Simulation summary

Compound; Space group; Case; Method; Remark; Result; measured
BaBi3; Pm-3m; -; r2SCAN+rVV10; -; formation energy -0.56 eV/atom; -
LiCdBi; F-43m; -; PET-OMAD, Reuss's bound at 300 K (on a structure that the potential relaxed and DFT didn't); -; Reuss bulk modulus at 300 K by a learned potential 33 GPa; -
gamma TiAl; -; -; DFT (PBEsol); without LO-TO splitting; highest zone-center phonon 308 cm-1; -
HfMoC; P3m1; -; r2SCAN meta-GGA; -; lowest optical phonon at the zone centre (negative if imaginary) 123.8 cm⁻¹; -
CsMgCl3; P63/mmc; -; DFT-LDA; -; "depth of absorption at 30.4 nm by TDDFT 185.1 nm; depth of absorption at 58.4 nm by TDDFT 10.6 nm; reflectance at 30.4 nm by TDDFT 0.33 %; reflectance at 58.4 nm by TDDFT 11.4 %; depth of absorption at 30.4 nm over that at 58.4 nm 17.5"; -
Hf2TiC2O; I4/mmm; at the lattice parameters of Hf2TiN2O; r2SCAN meta-GGA; -; theoretical band gap 0.00 eV; -
Ta(TeO3)2Cl; R-3m; -; r2SCAN meta-GGA; -; electronic permittivity by r2SCAN 4.49; -
W2Ta; I4/mmm; -; PET-MAD-S 1.6 (machine-learned potential); -; lowest optical phonon at the zone centre (negative if imaginary) 141.8 cm⁻¹; -
V2ZnGa4; P4/mbm; -; r2SCAN+rVV10; -; "density 7.14 g/cm³; energy above competing phases 3 meV/atom; cohesive energy 3.64 eV/atom; states at Fermi level 0.17 per eV per atom"; -
antifluorite Na2S; -; (110) biaxial strain, ε = -1.5%; PW91; -; "energy relative to the unstrained cell 2.470 meV/atom; mean in-plane stress, positive in tension -0.912 GPa"; -
RbCd4As3; R-3m; -; r2SCAN+rVV10; -; "width of the hyperbolic range of photon energy 0.00 eV; chroma C* 11; lightness L* 64; redness a* 6; yellowness b* -9; share of sunlight that a flat surface absorbs 63 %"; -
K2MoBr5; P4/mmm; -; r2SCAN+rVV10; -; magnetic moment 0.00 μB/atom; -
TiWRuCu; P4mm; -; PET-OMAD-S (machine-learned potential); -; formation energy -0.08 eV/atom; -
BaAuIn; Pnma; -; DFT (PBE); -; volume 29.6 Å³/atom; -
Heusler-type Mn3Si; -; -; DFT (PBEsol); doubtful; magnetic moment 0.27 μB/atom; -
Ti2CN; P4/mmm; -; PET-OMAD-S (machine-learned potential); -; bulk modulus 259 GPa; -
diamond-cubic Ge; -; -; DFT (PBEsol); -; "density of states within about 0.4 eV of the Fermi level 0.040 states/eV per atom; shear modulus (Hill average) 47.95 GPa; Young's modulus (Hill average) 116.4 GPa; elastic constant C11 114.9 GPa; elastic constant C12 44.10 GPa; elastic constant C44 58.74 GPa"; shear modulus = 54.5 GPa (isotropic aggregate from single-crystal elastic constants), Young's modulus = 133 GPa (polycrystal, 298 K), C11 = 128.53 GPa (single crystal, 293 K, high purity), C12 = 48.8 GPa (single crystal, 298 K), C44 = 68.16 GPa
La4NiN; Cmcm; (001) surface, no spin; r2SCAN meta-GGA; -; surface energy 0.79 J/m2; -
LiCu3O2; Ibam; -; HSE06 hybrid DFT; -; magnetic moment 0.00 μB/atom; -
Sr2SnSe3; Imm2; -; r2SCAN+rVV10; -; formation energy -1.73 eV/atom; -
P8O17; P1; -; r2SCAN+D4; -; formation energy -1.97 eV/atom; -
KMgPO4; Pna21; -; HSE06 hybrid DFT; -; theoretical least direct gap 6.47 eV; -
antifluorite Li2Se; -; (001) biaxial strain, ε = +1%; DFT (PBEsol); -; volume 17.8 Å³/atom; unstrained Li2Se (Fm-3m): volume = 18.05 Å³/atom (diffraction)
Na2AuSb; Cmcm; -; r2SCAN, of the electrons alone, at long wavelengths; -; "birefringence 1.898; refractive index 3.729"; -